DFT-PBEsol gives ZnHOF in Pmn21 (remark: without LO-TO splitting) a highest-frequency Γ mode without LO–TO splitting of 3255 cm⁻¹.
PET-OMat-S (machine-learned potential) predicts that monoclinic NiO6Zn5 in No. 12 (+3% shear strain between [100] and [010]) (remark: without LO-TO splitting) has a highest-frequency Γ mode without LO–TO splitting of 488 cm⁻¹.
DFT-HSE06 gives LaTa2Ir2 in I4/mmm (remark: without LO-TO splitting) a highest-frequency Γ mode without LO–TO splitting of 206 cm⁻¹.
PET-OMAD-S+D3(BJ) (machine-learned potential) predicts that C2HgN2 in I-42d (remark: without LO-TO splitting) has a highest-frequency Γ mode without LO–TO splitting of 2227 cm⁻¹. Experiment gives it a highest zone-centre phonon of 2194 cm⁻¹ (infrared spectroscopy).
r²SCAN+U predicts that rhombohedral Cr2O6ScV in No. 146 (remark: without LO-TO splitting) has a highest-frequency Γ mode without LO–TO splitting of 671 cm⁻¹.
GFN1-xTB (tight binding) gives rhombohedral Ga3InN4 in No. 160 (+1.5% shear strain between [1-100] and [11-20]) (remark: without LO-TO splitting) a highest-frequency Γ mode without LO–TO splitting of 510 cm⁻¹.
PBEsol+U gives double perovskite CoIrLa2O6 (remark: without LO-TO splitting) a highest-frequency Γ mode without LO–TO splitting of 644 cm⁻¹.
DFT-r2SCAN predicts that MgGeTeO6 in P-31c (remark: without LO-TO splitting) has a highest-frequency Γ mode without LO–TO splitting of 751 cm⁻¹.
PET-OMat-S (machine-learned potential) predicts that B19 TiPt in Pmma (+1.12% shear strain between [100] and [010]) (remark: without LO-TO splitting) has a highest-frequency Γ mode without LO–TO splitting of 238 cm⁻¹.
DFT-r2SCAN predicts that monoclinic Cu2S5Sr2Zr in No. 12 (remark: without LO-TO splitting) has a highest-frequency Γ mode without LO–TO splitting of 336 cm⁻¹.
HSEsol gives La3As2P in P-3m1 (remark: without LO-TO splitting) a highest-frequency Γ mode without LO–TO splitting of 257 cm⁻¹.
PET-OMat-S (machine-learned potential) gives orthorhombic BiMoN3 in No. 63 (-3% biaxial strain in the (001) plane, other dimensions held) (remark: without LO-TO splitting) a highest-frequency Γ mode without LO–TO splitting of 855 cm⁻¹.